Crystal & Symmetry & Theory & K0 [GPa] & expt. \\
\hline
ScHf5N5 & C2/m & DFT (r2SCAN) & 240 & - \\
monoclinic Nb2Rb2P2S11 & P2_1/m & r2SCAN+rVV10 & 19 & - \\
cubic CoMn3Si & P2_13 & DFT (r2SCAN) & 131 & - \\
tetragonal In4Cu & I4_1/a & PET-OMat-S (machine-learned potential) & 31 & - \\
Y3Au2In4 & C2/m & DFT (r2SCAN) & 75 & - \\
tetragonal InPd4Sr2Ge3 & P-4m2 & DFT (r2SCAN) & 89 & - \\
hexagonal Ni7Ca3B2 & P6_3/mmc & DFT (r2SCAN) & 114 & - \\
orthorhombic ScHoS3 & Pnma & DFT (r2SCAN) & 82 & - \\
V5MoFe4 & P4/mmm & rVV10 & 207 & - \\
triclinic Al11Mn4 & - & DFT (r2SCAN) & 93 & - \\
orthorhombic Y16Si31P & Fmm2 & DFT (r2SCAN) & 83 & - \\
monoclinic SnZnAl2N4 & Pm & PET-OMAD-S (machine-learned potential) & 168 & - \\
orthorhombic Sc7SiS5 & Cmcm & DFT (r2SCAN) & 100 & - \\
orthorhombic Al5AuMoTa & Pmm2 & DFT (r2SCAN) & 154 & - \\
B1 YbTe & - & r2SCAN+rVV10 & 45 & bulk modulus 46 GPa \\
hexagonal RuB2 & P6_3/mmc & DFT (r2SCAN) & 307 & RuB2 (Pmmn): bulk modulus 281 GPa (X-ray diffraction under pressure) \\